Formula, Space group, measured, Theory, Result
Mn2IrO6, "Pnnm, orthorhombic", -, HSE06, computed least direct gap 0.73 eV
Sc3AlO6, Cmc21, -, HSE06, computed least direct gap 5.99 eV; computed band gap with spin-orbit coupling 5.99 eV
Be3N2, P63/mmc, "density = 2.71 g/cm³ (β, hexagonal, theoretical (X-ray) density); Be3N2 (Ia-3): band gap = 3.8 eV (film, ellipsometry)", r²SCANh, computed least direct gap 6.23 eV; density 2.71 g/cm³; energy above competing phases 32 meV/atom
La6NiCl11, "C2/m, monoclinic", -, HSE06, computed least direct gap 0.47 eV
BiOAt, "P4/nmm, tetragonal", -, r²SCAN+rVV10, computed least direct gap 1.63 eV; computed band gap with spin-orbit coupling 0.44 eV; computed least direct gap with spin-orbit coupling 0.51 eV
YIn3N4, "Pmn21, orthorhombic", -, r²SCAN, computed least direct gap 1.24 eV
C6H3Ag2ClO4S, "P21/c, monoclinic", -, HSE06, computed least direct gap 3.11 eV; computed band gap with spin-orbit coupling 3.10 eV
CuPtTaO6, "P42nm, tetragonal", -, HSE06, computed least direct gap 1.52 eV; computed band gap with spin-orbit coupling 1.48 eV